Compound & Space group & Case & lab value & Theory & Remark & Result \\
\hline
C$_{5}$H$_{4}$N$_{2}$O$_{2}$ & P2$_{1}$/m, #11 & -2% uniaxial strain along [010] & unstrained C5H4N2O2 (P21/m): volume = 10.17 Å³/atom (293 K, diffraction) & r2SCAN+D3(BJ)-ATM & - & cell volume per atom 9 Å^3/atom \\
As2 Ba1 O8 Zn2 & P2$_{1}$/c, #14 & O vacancy defect, site 4e at 0.44 0.64 0.62 & - & DFT-HSE06 & further charges may be stable & charge-state transition level (2+/0) referenced to the VBM 2.07 eV; charge-state transition level (2+/0) under the CBM 3.12 eV \\